Computed values

monoclinic BaNiGa (C2/m, #12) by r²SCAN+rVV10 -> energy above hull 28 meV/atom, cohesive energy 3.73 eV/atom, states at Fermi level 0.45 per eV per atom, unenhanced Sommerfeld coefficient 3.21 mJ/(mol K²), density 5.55 g/cm³
monoclinic Y4Zn2S (C2/m, #12) by r²SCAN -> energy above hull 24 meV/atom, cohesive energy 4.06 eV/atom, states at Fermi level 0.49 per eV per atom, unenhanced Sommerfeld coefficient 8.05 mJ/(mol K²), density 4.97 g/cm³
trigonal ReFePt (P3m1, #156) by PBEsol+DMFT (remark: not the ground state) -> electronic heat capacity coefficient γ 14.724 mJ/(mol K²)
tetragonal PrRh2Si2 (I4/mmm, #139) by r²SCAN -> energy above hull 0.0 meV/atom, states at Fermi level 0.51 per eV per atom, unenhanced Sommerfeld coefficient 6.05 mJ/(mol K²), density 7.79 g/cm³ [observed: Sommerfeld coefficient = 18 mJ/(mol K²) (roughly, in the antiferromagnetic state, by relaxation calorimetry, on a single crystal)]
tetragonal CaIrAl4Si2 (P4/mmm, #123) by r²SCAN -> energy above hull 0.0 meV/atom, cohesive energy 4.71 eV/atom, states at Fermi level 0.18 per eV per atom, unenhanced Sommerfeld coefficient 3.36 mJ/(mol K²), density 4.59 g/cm³, formation energy with spin-orbit coupling -0.594 eV/atom
tetragonal Y2Pd9Sn (P4/mmm, #123) by r²SCAN -> energy above hull 5 meV/atom, cohesive energy 4.78 eV/atom, states at Fermi level 0.33 per eV per atom, unenhanced Sommerfeld coefficient 9.5 mJ/(mol K²), density 10.34 g/cm³, formation energy with spin-orbit coupling -0.745 eV/atom
Zr3NiIrCuAl3 (P-6) by r²SCAN -> energy above hull 3 meV/atom, cohesive energy 5.58 eV/atom, states at Fermi level 0.30 per eV per atom, unenhanced Sommerfeld coefficient 6.30 mJ/(mol K²), density 7.44 g/cm³, formation energy with spin-orbit coupling -0.744 eV/atom
monoclinic AgCuGa2Te2Se2 (C2, #5) by r²SCAN+rVV10, harmonic, at constant volume -> harmonic heat capacity at 298 K by r2SCAN 191.2 J/(mol K)
BiIrO4 (C2/c) by r²SCAN -> isochoric heat capacity (50 K) 23.4 J/(mol K), isochoric heat capacity (100 K) 52.2 J/(mol K), isochoric heat capacity (200 K) 94.2 J/(mol K), isochoric heat capacity (298 K) 116.4 J/(mol K), isochoric heat capacity (600 K) 139.2 J/(mol K), isochoric heat capacity (1000 K) 145.8 J/(mol K)
Sr8Pt2Au3 (Cmmm) by r²SCAN -> energy above hull 53 meV/atom, cohesive energy 3.44 eV/atom, states at Fermi level 0.61 per eV per atom, unenhanced Sommerfeld coefficient 18.6 mJ/(mol K²), density 6.64 g/cm³, formation energy with spin-orbit coupling -0.658 eV/atom
monoclinic La3RhPd (P21/c, #14) by r²SCAN -> energy above hull 28 meV/atom, cohesive energy 4.95 eV/atom, states at Fermi level 0.84 per eV per atom, unenhanced Sommerfeld coefficient 9.90 mJ/(mol K²), density 7.30 g/cm³
orthorhombic Mg6Rh5In (Immm, #71) by r²SCAN -> energy above hull 6 meV/atom, cohesive energy 3.81 eV/atom, states at Fermi level 0.24 per eV per atom, unenhanced Sommerfeld coefficient 6.7 mJ/(mol K²), density 6.91 g/cm³
weberite-type Gd3NbO7 (C2221, #20) by r²SCAN -> vibrational entropy (50 K) 21 J/(mol K), vibrational entropy (100 K) 70 J/(mol K), vibrational entropy (200 K) 168 J/(mol K), vibrational entropy (298 K) 250 J/(mol K), vibrational entropy (600 K) 419 J/(mol K), vibrational entropy (1000 K) 554 J/(mol K)
tetragonal Fe3Co4 (I4/mmm, #139) by r²SCAN -> energy above hull 0.0 meV/atom, cohesive energy 4.89 eV/atom, states at Fermi level 0.37 per eV per atom, unenhanced Sommerfeld coefficient 6.02 mJ/(mol K²), density 8.45 g/cm³
tetragonal In2Ga2AlP5 (I-4m2, #119) by PBEsol -> lowest optical phonon at the zone centre (negative if imaginary) 57.09 cm⁻¹, mean linear thermal expansion coefficient at 300 K 3.675 10⁻⁶/K, mean Grüneisen parameter at 300 K 0.518, heat capacity at constant pressure at 300 K 219.8 J/(mol K), entropy at 298.15 K 285.0 J/(mol K)
monoclinic Ca2Rh3As2 (C2/m, #12) by r²SCAN -> energy above hull 102 meV/atom, cohesive energy 4.53 eV/atom, states at Fermi level 0.59 per eV per atom, unenhanced Sommerfeld coefficient 9.66 mJ/(mol K²), density 6.88 g/cm³
trigonal As (P-3m1, #164) by r²SCAN+rVV10 -> energy above hull 6 meV/atom, cohesive energy 3.06 eV/atom, states at Fermi level 0.11 per eV per atom, unenhanced Sommerfeld coefficient 0.25 mJ/(mol K²), density 4.93 g/cm³ [observed: As (R-3m): cohesive energy = 72.3 kcal/mol, Sommerfeld coefficient = 0.19 mJ/(mol K²) (low-temperature calorimetry); As (gray, rhombohedral, R-3m): density = 5720 kg/m³ (293 K)]
orthorhombic Ca2MgPt2 (Immm, #71) by r²SCAN -> energy above hull 0.0 meV/atom, cohesive energy 4.38 eV/atom, states at Fermi level 0.41 per eV per atom, unenhanced Sommerfeld coefficient 4.85 mJ/(mol K²), density 7.47 g/cm³, formation energy with spin-orbit coupling -0.905 eV/atom
orthorhombic Sc12Cu5Sn (Immm, #71) by r²SCAN -> energy above hull 27 meV/atom, cohesive energy 4.20 eV/atom, states at Fermi level 0.62 per eV per atom, unenhanced Sommerfeld coefficient 26.3 mJ/(mol K²), density 4.38 g/cm³, formation energy with spin-orbit coupling -0.256 eV/atom
orthorhombic Mg2CoRhAs2 (Ibam, #72) by r²SCAN -> energy above hull 102 meV/atom, cohesive energy 3.73 eV/atom, states at Fermi level 0.39 per eV per atom, unenhanced Sommerfeld coefficient 5.58 mJ/(mol K²), density 6.15 g/cm³
SrNiCu2 (R-3m) by r²SCAN -> energy above hull 19 meV/atom, cohesive energy 3.59 eV/atom, states at Fermi level 0.46 per eV per atom, unenhanced Sommerfeld coefficient 4.40 mJ/(mol K²), density 5.96 g/cm³
LaGaAl (C2/m) by r²SCAN -> energy above hull 62 meV/atom, cohesive energy 4.08 eV/atom, states at Fermi level 0.44 per eV per atom, unenhanced Sommerfeld coefficient 3.09 mJ/(mol K²), density 5.58 g/cm³
TiAgCoCu (Pmmm) by PBEsol+DMFT -> electronic heat capacity coefficient γ 10.544 mJ/(mol K²)
tetragonal Ce3Ir2B2N3 (I4/mmm, #139) by r²SCAN -> energy above hull 11 meV/atom, cohesive energy 6.63 eV/atom, states at Fermi level 0.54 per eV per atom, unenhanced Sommerfeld coefficient 12.7 mJ/(mol K²), density 10.04 g/cm³, formation energy with spin-orbit coupling -1.337 eV/atom
orthorhombic Ca6Ag5Bi (Immm, #71) by r²SCAN -> energy above hull 53 meV/atom, cohesive energy 2.84 eV/atom, states at Fermi level 0.47 per eV per atom, unenhanced Sommerfeld coefficient 13.3 mJ/(mol K²), density 5.27 g/cm³, formation energy with spin-orbit coupling -0.408 eV/atom
orthorhombic Mn2O3F (Amm2, #38) by r²SCAN+U -> isochoric heat capacity (50 K) 9.0 J/(mol K), isochoric heat capacity (100 K) 36.6 J/(mol K), isochoric heat capacity (200 K) 84.6 J/(mol K), isochoric heat capacity (298 K) 111.0 J/(mol K), isochoric heat capacity (600 K) 137.4 J/(mol K), isochoric heat capacity (1000 K) 145.2 J/(mol K)
La2BiAs (P63/mmc) by r²SCAN+rVV10 -> energy above hull 86 meV/atom, cohesive energy 5.00 eV/atom, states at Fermi level 0.12 per eV per atom, unenhanced Sommerfeld coefficient 1.16 mJ/(mol K²), density 7.02 g/cm³, formation energy with spin-orbit coupling -1.483 eV/atom
Sr2Rh3 (Cmce) by r²SCAN -> energy above hull 8 meV/atom, cohesive energy 4.24 eV/atom, states at Fermi level 0.66 per eV per atom, unenhanced Sommerfeld coefficient 7.70 mJ/(mol K²), density 7.16 g/cm³
Cu6TiGeS8 (F-43m) by r²SCAN -> energy above hull 24 meV/atom, cohesive energy 4.05 eV/atom, states at Fermi level 0.90 per eV per atom, unenhanced Sommerfeld coefficient 34.1 mJ/(mol K²), density 4.33 g/cm³
cubic Ru6CoRh (Pm-3, #200) by PBEsol+DMFT -> electronic heat capacity coefficient γ 24.792 mJ/(mol K²)
a-Zr0.75Ti0.18Si0.07 by r²SCAN (remark: a learned potential made the glass; some cells are partly ordered) -> states at Fermi level 1.1 per eV per atom, bare Sommerfeld coefficient 3.2 ×10⁻⁴ k_B/K per atom
Y2TaO5 (P-1) by PET-MAD, harmonic, at constant volume, on a structure that the potential relaxed and DFT didn't -> harmonic heat capacity at 298 K by a learned potential 156.8 J/(mol K)